{"compound": "TaTi2AlB", "space_group": "P4/mmm", "method": "HSEsol", "calculated band gap [eV]": 0.0}
{"compound": "InGaAs (In content 81.25%)/GaAsSb (Sb content 75%) interface, coherently strained to (001)-oriented InP", "method": "HSE06 + spin-orbit coupling", "electron barrier from the first layer into the second [eV]": 0.742, "hole barrier from the first layer into the second [eV]": -0.529, "calculated first layer's gap [eV]": 0.421, "calculated second layer's gap [eV]": 0.634}
{"compound": "ordered GaAs0.25P0.75", "space_group": "No. 215", "system": "substitutional Mg on the Ga site (Mg_Ga)", "method": "DD-RSH-CAM", "transition level above valence band (0/-1) [eV]": 0.05, "transition level below conduction band (0/-1) [eV]": 1.91}
{"compound": "thallium neptunium molybdenum oxide TlNpMoO6", "space_group": "No. 163", "method": "r2SCAN", "electron mass (in the ab plane) [m_e]": 2.6, "electron mass (along c) [m_e]": 16}
{"compound": "ordered Mg0.5Zn0.5MnO3", "space_group": "No. 146", "method": "HSE06", "calculated band gap [eV]": 3.6}
{"compound": "potassium lanthanum plutonium selenide K2LaPuSe4", "space_group": "No. 10", "method": "r²SCAN+rVV10", "electron density of states mass [m_e]": 7.3, "effective density of conduction states at 300 K [per cm³]": 5e+20, "distance to the next conduction band of its spin [eV]": 0.00, "distance to the conduction bottom of the other spin [eV]": 0.83, "hole mass [m_e]": 9.2, "hole density of states mass [m_e]": 3.6}
{"compound": "intermetallic Y2FeNiAl4", "space_group": "No. 38", "method": "r2SCAN", "resistivity times mean free path along worst axis [×10⁻¹⁶ Ω m²]": 32.3}
{"compound": "magnesium gold gallium silicide Mg4AuGaSi", "space_group": "No. 123", "method": "r²SCAN, from the optical spectrum", "plasma energy of the free electrons [eV]": 5.32}
{"compound": "Ni3Pt12Zn", "space_group": "P4/mmm", "method": "r2SCAN", "states at the Fermi level [per eV per atom]": 1.18}
{"compound": "iron bismuth telluride FeBiTe", "space_group": "No. 14", "method": "LAK", "hole mass (harmonic mean over directions) [m_e]": 0.563}
{"compound": "intermetallic Sc2Ni9Al", "space_group": "No. 123", "method": "r²SCAN + spin-orbit coupling", "spin magnetisation [T]": 0.17}
{"compound": "titanium(IV) oxide(B)", "system": "under uniaxial strain of +1.5% in the [001] direction, other dimensions fixed", "experiment": "unstrained TiO2 (anatase, I41/amd): refractive index = 2.554 (at 589 nm); unstrained TiO2 (rutile, P42/mnm): exciton binding energy = 4 meV", "method": "HSE06+BSE", "binding energy of the lowest direct exciton [eV]": 0.533, "energy of the lowest bright exciton [eV]": 3.995, "refractive index at 589 nm with excitons": 2.456}
{"compound": "ordered ZnGeAs0.5P1.5", "space_group": "No. 5", "system": "(001) facet, top layer half a layer of As, then Zn", "method": "r2SCAN", "surface energy [J/m²]": 0.9}
{"compound": "Sr2MgCu4Ge3", "space_group": "P-4m2", "method": "r2SCAN", "permittivity at 633 nm (ε1)": -6.0, "permittivity at 633 nm (ε2)": 11}
{"compound": "AgGaGeSe4", "space_group": "No. 82", "experiment": "Ag0.5Ga0.5Ge0.5Se2 (alloy, I-42d): band gap = 2.01 eV (UV-Vis diffuse reflectance)", "method": "HSE06", "calculated band gap [eV]": 2.3}
{"compound": "intermetallic Hf2Ir3Ni3", "space_group": "No. 47", "method": "r2SCAN", "calculated band gap [eV]": 0.0}
{"compound": "high quartz (silicon(IV) oxide)", "system": "uniaxial strain ∥ [0001]: -0.8%", "experiment": "SiO2 (amorphous): electron mass = 0.5 m_e (film, tunnelling effective mass, thermally grown thin oxide, Fowler-Nordheim tunnelling)", "method": "r2SCAN", "mean electron effective mass [electron masses]": 0.52}
{"compound": "sodium phosphanide (NaPH2)", "space_group": "No. 15", "method": "r²SCAN+rVV10", "bulk modulus [GPa]": 19}
{"compound": "strontium gallium aluminum selenide Sr2GaAlSe5", "space_group": "No. 36", "system": "Al on the Ga site (Al_Ga), in the growth regime where the defect forms most readily", "method": "r²SCAN+rVV10 with HSE06 band edges", "formation energy with Fermi level in mid gap [eV]": 0.02}
{"compound": "orthoferrite SmFeO3", "space_group": "Pnma", "method": "r²SCAN+U", "mean Bader basin volume (Sm) [Å³]": 14.7, "mean Bader basin volume (Fe) [Å³]": 7.3, "mean Bader basin volume (O) [Å³]": 12.1}
{"compound": "Ge4SbPTe4", "space_group": "R3m", "system": "(0001) surface", "method": "r2SCAN", "remark": "may be polar", "surface energy [J/m²]": 0.1}
{"compound": "ZnScAlO4", "space_group": "Imma", "system": "at 300 K", "method": "r2SCAN", "frequency below which heat is carried (50%) [cm-1]": 79, "frequency below which heat is carried (90%) [cm-1]": 234}
{"compound": "Hf3PN6", "space_group": "No. 36", "system": "n-type conduction", "method": "HSE06 + spin-orbit coupling", "Seebeck coefficient at 600 K (doping 1e+18 per cm³) [μV/K]": 6, "Seebeck coefficient at 600 K (doping 1e+19 per cm³) [μV/K]": 6, "Seebeck coefficient at 600 K (doping 1e+20 per cm³) [μV/K]": 7, "Seebeck coefficient at 600 K (doping 1e+21 per cm³) [μV/K]": 19}
{"compound": "actinium palladium tantalum oxide AcPdTaO6", "space_group": "No. 163", "method": "r2SCAN", "mean Bader charge (Pd) [e]": 1.51, "mean Bader charge (Ac) [e]": 2.43, "mean Bader charge (Ta) [e]": 3.01, "mean Bader charge (O) [e]": -1.16}